Computed values

r²SCAN+rVV10 predicts that AlBNP [C2/m] (P = 10 GPa) has an orientationally averaged effective hole mass (harmonic average) of 0.557 m₀.

MS0 predicts that Zn<sub>2</sub>PCl<sub>2</sub> [C2/m] (remark: doubtful: the cell isn't fully relaxed) has an orientationally averaged effective hole mass (harmonic average) of 0.729 m₀.

DFT (PBEsol) gives Pb<sub>2</sub>LaNbO<sub>6</sub> [I4/m] an orientationally averaged effective hole mass (harmonic average) of 0.645 m₀.

GLLB-SC gives Ta2O5 [Pbam] (remark: doubtful) an orientationally averaged effective hole mass (harmonic average) of 5.397 m₀.

OFR2 gives NbCoGe [F-43m] (remark: doubtful) an orientationally averaged effective hole mass (harmonic average) of 0.591 m₀.

r²SCAN+rVV10 predicts that V<sub>2</sub>GaCl<sub>6</sub> [C2/m] (remark: doubtful) has an orientationally averaged effective hole mass (harmonic average) of 5.143 m₀.

DFT (PBEsol) gives AlGaTe<sub>3</sub> [Imm2] ((1+1) SL) an orientationally averaged effective hole mass (harmonic average) of 0.295 m₀ and an optical transition energy (median) of 4.177 eV.

DFT (PBEsol) gives Pb<sub>6</sub>MoW<sub>3</sub>O<sub>18</sub> [R3] (lattice parameters set to Ba<sub>6</sub>MoW<sub>3</sub>O<sub>18</sub> values) an orientationally averaged effective hole mass (harmonic average) of 0.998 m₀.

DFT (LDA) gives RbLiWO4 [I-4] (remark: doubtful) an orientationally averaged effective hole mass (harmonic average) of 4.372 m₀.

DFT (PBEsol) predicts that Be<sub>8</sub>CoIrAl<sub>2</sub> [P-4m2] has an orientationally averaged effective hole mass (harmonic average) of 0.317 m₀.

DFT (r2SCAN) gives BaMgSbH [P4/nmm] an orientationally averaged effective hole mass (harmonic average) of 0.440 m₀, a Voigt–Reuss–Hill shear modulus of 22.87 GPa, an E<sub>VRH</sub> of 55.63 GPa, an elastic tensor component C<sub>11</sub> of 84.84 GPa and an elastic tensor component C<sub>12</sub> of 13.29 GPa.

LMBJ gives NaSnAs [P3m1] an orientationally averaged effective hole mass (harmonic average) of 0.487 m₀.

TASK gives Mg3Te2S [Cc] (remark: doubtful) an orientationally averaged effective hole mass (harmonic average) of 0.900 m₀.

PBEsol+D3 gives CsRbPb2Cl6 [Pmn21] an orientationally averaged effective hole mass (harmonic average) of 1.737 m₀.

TASK gives ZnInPS [R3m] an orientationally averaged effective hole mass (harmonic average) of 0.292 m₀.

DFT (LDA) gives half-Heusler YNiBi (remark: doubtful: the gap is so narrow that the bands may be inverted) an orientationally averaged effective hole mass (harmonic average) of 0.202 m₀. As measured, it has a hole mass of 0.4 m_e (powder, 300 K, density-of-states mass from Seebeck and Hall data).